In the gas phase, silicon (Si) has an ionization potential of 8.15 eV as a free atom.

For Bk, the ionization potential is 6.20 eV.

What is the ionization potential of indium (In)? It is 5.79 eV.

Iridium (Ir) has an ionization potential of 8.97 eV.